* Hf3TaCN3 (space group Pm-3m): PBEsol lowest optical phonon at the zone centre (negative if imaginary) 131.2 cm⁻¹, mean linear thermal expansion coefficient at 300 K 6.886 10⁻⁶/K, mean Grüneisen parameter at 300 K 2.136, heat capacity at constant pressure at 300 K 159.04 J/(mol K), entropy at 298.15 K 184.40 J/(mol K)
* La4Ru2Au (space group No. 9): r²SCAN energy above hull 35 meV/atom, cohesive energy 4.97 eV/atom, states at Fermi level 0.61 per eV per atom, unenhanced Sommerfeld coefficient 10.08 mJ/(mol K²), density 8.32 g/cm³, formation energy with spin-orbit coupling -0.436 eV/atom
* FeNiRuGe (space group F-43m): r²SCAN energy above hull 102 meV/atom, cohesive energy 4.99 eV/atom, states at Fermi level 1.18 per eV per atom, unenhanced Sommerfeld coefficient 11.12 mJ/(mol K²), density 9.51 g/cm³
* Ti2CF2 (space group P-3m1): r²SCAN+rVV10 energy above hull 0.0 meV/atom, cohesive energy 6.30 eV/atom, states at Fermi level 0.39 per eV per atom, unenhanced Sommerfeld coefficient 4.65 mJ/(mol K²), density 4.36 g/cm³
* Ba3CaTi4O10 (space group No. 139): PBEsol+DMFT electronic heat capacity coefficient γ 32.09 mJ/(mol K²)
* Ag2NiAlTe4 (space group No. 5): PBEsol+DMFT electronic heat capacity coefficient γ 14.880 mJ/(mol K²)
* Sr2AgAu (space group Pmc21): r²SCAN energy above hull 0.0 meV/atom, cohesive energy 3.03 eV/atom, states at Fermi level 0.50 per eV per atom, unenhanced Sommerfeld coefficient 4.72 mJ/(mol K²), density 6.57 g/cm³, formation energy with spin-orbit coupling -0.561 eV/atom
* La12CoNi6 (space group No. 204), double counting: fixed, bands: pbesol, kelvin: 600: PBEsol+DMFT at 600 K with a fixed double counting magnetic ions' share of the states at the poorer edge of the gap by DMFT, taken as 0 if there is no gap or a wide band sets it 0.00 %, electronic heat capacity coefficient by DMFT 99 mJ/(mol K²)
* Ba3Fe2O5Te (space group No. 123): r²SCAN vibrational entropy (50 K) 32 J/(mol K), vibrational entropy (100 K) 102 J/(mol K), vibrational entropy (200 K) 226 J/(mol K), vibrational entropy (298 K) 317 J/(mol K), vibrational entropy (600 K) 495 J/(mol K), vibrational entropy (1000 K) 632 J/(mol K)
* YRh2GeSi (space group P4/nmm): r²SCAN energy above hull 51 meV/atom, cohesive energy 5.74 eV/atom, states at Fermi level 0.50 per eV per atom, unenhanced Sommerfeld coefficient 5.95 mJ/(mol K²), density 7.77 g/cm³
* AgGaO2 (space group No. 12): r²SCAN mean linear thermal expansion coefficient at 300 K 7.293 10⁻⁶/K, mean Grüneisen parameter at 300 K 1.253, heat capacity at constant pressure at 300 K 79.76 J/(mol K), entropy at 298.15 K 89.08 J/(mol K)
* BaAg3Cd2 (space group P6/mmm): r²SCAN energy above hull 5 meV/atom, cohesive energy 2.35 eV/atom, states at Fermi level 0.39 per eV per atom, unenhanced Sommerfeld coefficient 5.46 mJ/(mol K²), density 7.87 g/cm³
* LaAlGe (space group No. 194): r²SCAN energy above hull 29 meV/atom, cohesive energy 4.58 eV/atom, states at Fermi level 0.28 per eV per atom, unenhanced Sommerfeld coefficient 2.01 mJ/(mol K²), density 5.58 g/cm³ [experiment: LaAlGe (I41md): Sommerfeld coefficient = 0.93 mJ/(mol K²) (below 10 K, from the heat capacity, on a single crystal)]
* BaAgZnGe2 (space group No. 119): r²SCAN energy above hull 10 meV/atom, cohesive energy 3.23 eV/atom, states at Fermi level 0.29 per eV per atom, unenhanced Sommerfeld coefficient 3.40 mJ/(mol K²), density 6.78 g/cm³
* SiNbC2 (space group I41/amd): PBEsol+DMFT electronic heat capacity coefficient γ 4.640 mJ/(mol K²)
* MgTi5 (space group P-6m2), at 15 GPa: PBEsol+DMFT electronic heat capacity coefficient γ 13.170 mJ/(mol K²)
* YMn4B4 (space group No. 13): r²SCAN energy above hull 78 meV/atom, cohesive energy 5.02 eV/atom, states at Fermi level 0.33 per eV per atom, unenhanced Sommerfeld coefficient 7.11 mJ/(mol K²), density 5.90 g/cm³
* CrWO4 (space group No. 65): r²SCAN+U volume at 300 K 10.77 Å³/atom, density at 300 K 7.71 g/cm³, static bulk modulus 242 GPa, bulk modulus at 0 K 236 GPa, bulk modulus at 300 K 235 GPa, heat capacity at constant pressure at 300 K 108.6 J/(mol K)
* Ca4ZrTi3Ge4O20 (space group No. 2): r²SCAN, harmonic, at constant volume harmonic heat capacity at 298 K by r2SCAN 598 J/(mol K)
* ScCo2Ag (space group No. 123): PBEsol+DMFT electronic heat capacity coefficient γ 52.56 mJ/(mol K²)
* Ta3VB8 (space group No. 191): r²SCAN energy above hull 53 meV/atom, cohesive energy 7.21 eV/atom, states at Fermi level 0.34 per eV per atom, unenhanced Sommerfeld coefficient 9.7 mJ/(mol K²), density 10.72 g/cm³, formation energy with spin-orbit coupling -0.697 eV/atom
* V3Al (space group No. 123): PBEsol+DMFT electronic heat capacity coefficient γ 8.444 mJ/(mol K²)
* Nd2SiO4Se (space group Pbcm): r²SCAN vibrational entropy (50 K) 16.8 J/(mol K), vibrational entropy (100 K) 54.4 J/(mol K), vibrational entropy (200 K) 124.8 J/(mol K), vibrational entropy (298 K) 180.0 J/(mol K), vibrational entropy (600 K) 297.6 J/(mol K), vibrational entropy (1000 K) 394.4 J/(mol K)
* MoIr (space group No. 123): r²SCAN lowest optical phonon at the zone centre (negative if imaginary) 138.0 cm⁻¹, mean linear thermal expansion coefficient at 300 K 6.686 10⁻⁶/K, thermal expansion coefficient across the c axis at 300 K 5.990 10⁻⁶/K, thermal expansion coefficient along the c axis at 300 K 8.078 10⁻⁶/K, mean Grüneisen parameter at 300 K 2.483, heat capacity at constant pressure at 300 K 48.92 J/(mol K)